First-principles data

Within r2SCAN+U ΔSCF, scaled to measurement, Ba2CaZrH2O4 (space group P4/mmm) (remark: in a strongly distorted host) is found to have an estimated position of the lowest-energy 4f–5d absorption of trivalent cerium of 1.81 eV.

Sr2H2Te (space group I4/mmm) was studied in PBEsol ΔSCF, scaled to measurement, where its estimated position of the lowest-energy 4f–5d absorption of trivalent cerium equals 2.20 eV.